r2SCAN meta-GGA predicts that UPd2Al3 [P6/mmm] has a largest atom-resolved magnetic moment of 2.43 Bohr magnetons, a volume magnetization μ0M of 0.00 T, a magnitude of the spin polarization at the Fermi level of 0.00 % and a FM stabilisation energy against the most favourable competing order of -53 meV per magnetic atom. In experiments on UPd2Al3 (P6/mmm), the ordered moment is 0.85 μB (hexagonal, for U).

r2SCAN meta-GGA predicts that MnCrTh2S6 [P2_1/c] has a largest atom-resolved magnetic moment of 4.19 Bohr magnetons, a volume magnetization μ0M of 0.00 T and a FM stabilisation energy against the most favourable competing order of -35 meV per magnetic atom.

r2SCAN meta-GGA predicts that Mn3Ni4Al [Im-3m] has a largest atom-resolved magnetic moment of 3.76 Bohr magnetons, a volume magnetization μ0M of 1.76 T, a magnitude of the spin polarization at the Fermi level of 47 % and a FM stabilisation energy against the most favourable competing order of 64 meV per magnetic atom.

r2SCAN+rVV10 gives La3TiO [Pm-3m] a largest atom-resolved magnetic moment of 1.93 Bohr magnetons, a volume magnetization μ0M of 0.00 T, a magnitude of the spin polarization at the Fermi level of 0.00 % and a FM stabilisation energy against the most favourable competing order of -126 meV per magnetic atom.

r2SCAN meta-GGA gives Y2Ni16Zn [R3m] a largest atom-resolved magnetic moment of 0.56 Bohr magnetons, a volume magnetization μ0M of 0.36 T, a magnitude of the spin polarization at the Fermi level of 70 % and a FM stabilisation energy against the most favourable competing order of 29 meV per magnetic atom.

r2SCAN+U predicts that Ti6VO12 [P1] has a largest atom-resolved magnetic moment of 1.49 Bohr magnetons, a volume magnetization μ0M of 0.30 T and a FM stabilisation energy against the most favourable competing order of 5 meV per magnetic atom.

r2SCAN meta-GGA gives CeCuSb2 [P4/nmm] (remark: the magnetic order is undecided) a largest atom-resolved magnetic moment of 0.95 Bohr magnetons, a volume magnetization μ0M of 0.00 T and a magnitude of the spin polarization at the Fermi level of 0.00 %.

r2SCAN meta-GGA predicts that Eu3Dy2Si3 [I4/mcm] (remark: 4f moments left out; the magnetic order is undecided) has a largest atom-resolved magnetic moment of 6.85 Bohr magnetons, a volume magnetization μ0M of 1.17 T, a magnitude of the spin polarization at the Fermi level of 41 % and a FM stabilisation energy against the most favourable competing order of 2 meV per magnetic atom.